compound	space group	case	functional	remark	result	expt.
Ca6PbSBr6Cl6	R-3	-	DFT-r2SCAN	-	calculated bandgap energy 4.53 eV	-
fcc Ir	-	-	DFT-PBE	-	atomic volume 14.5 Å3/atom	volume 14.15 Å³/atom (diffraction)
Ba3Si2As4	C2/c	-	r2SCAN+rVV10	-	ΔE_f -1.00 eV/atom	-
GeSiO4	I-4	-	DFT-PBEsol	-	ΔE_f -2.26 eV/atom	-
B2 MgAg	Pm-3m	-	PBE+D3(BJ)	without LO-TO splitting	top zone-centre optical mode 218 cm^-1	-
Zr2OsPtSb2	I-42d	-	DFT-PBE	-	mass density 10.33 g/cm^3; energy above the convex hull of competing phases -117 meV/atom; E_coh 6.08 eV/atom	-
Na2AgSbBr6	Fm-3m	-	DFT-r2SCAN	-	hole effective mass (harmonic mean over directions) 0.319 m_0	-
CsInF2	C2/c	-	r2SCAN with independent particles and HSE06's gap, where absorption reaches 1 per μm	by direct transitions alone, 0.19 eV above the indirect gap	photon energy at α = 1 × 10⁴ cm⁻¹ 3.46 eV	-
Fe2Ni (110) surface	Cmme	5.8 Å thick layer	PET-OMat-S (machine-learned potential)	doubtful: the cell's symmetry or starting geometry may have kept it from a lower structure	surface energy per unit area 2.50 J m⁻²	-
FeCrF6	Fm-3m	-	r2SCAN+U	-	largest atom-resolved magnetic moment 4.10 Bohr magnetons; saturation magnetisation μ_0M_s 0.00 T; energy change from FM to the most stable non-FM ordering -6 meV per magnetic atom	-
Ba2Pb2Al2O7	P-3m1	-	DD-r2SCANH with spin-orbit coupling	-	calculated bandgap energy 4.84 eV	-
NaEuO(SO4)	Cmme	-	DFT-r2SCAN	-	ΔE_f -2.20 eV/atom	-
NaLiSiO3	Cc	-	DFT-r2SCAN	-	net spin moment 0.00 Bohr magnetons per atom	-
monoclinic Dy2O3	-	compare: structure	PBEsol against the same structure	-	relative energy ΔE_PBEsol referenced to the lower-energy structure reported for the trial 24 meV/atom	-
Ti2InB2	P-6m2	-	r2SCAN+rVV10	-	ΔE_f -0.81 eV/atom	-
ZrBrCl	Pnma	-	DFT-HSE06	-	calculated minimum direct band gap 1.27 eV	-
As2O2S	Pmn21	-	rev-vdW-DF2	-	ΔE_f -0.85 eV/atom	-
Li2CuAs	P63/mmc	-	DFT-r2SCAN	-	ΔE_f -0.59 eV/atom	-
InGaN2	P-4m2	(110)-plane biaxial strain: -1%	DFT-PBEsol	-	out-of-plane strain normal to (110) 1.204 %	-
Hg3Nb2O2F8	Cm	-	r2SCAN+rVV10	-	net spin moment 0.00 Bohr magnetons per atom	-
perovskite KMgF3	Pm-3m	-	DFT-r2SCAN	-	high-frequency dielectric constant ε_∞ (r2SCAN) 2.04	electronic permittivity 1.85 (single crystal, infrared reflectivity at room temperature)
rutile NiF2	-	-	r2SCAN+U	-	mass density 4.80 g/cm^3; energy above the convex hull of competing phases -665 meV/atom	density 4.72 g/cm³ (pycnometry in benzene)
Sr2Mg3CdAs4	Cm	-	r2SCAN+rVV10	-	atomic volume 24.9 Å3/atom	-
In2GaN3	P-3m1	-	DFT-r2SCAN	-	frequency of the lowest Γ-point optical mode (negative values denote imaginary frequencies) 81.10 cm^-1	-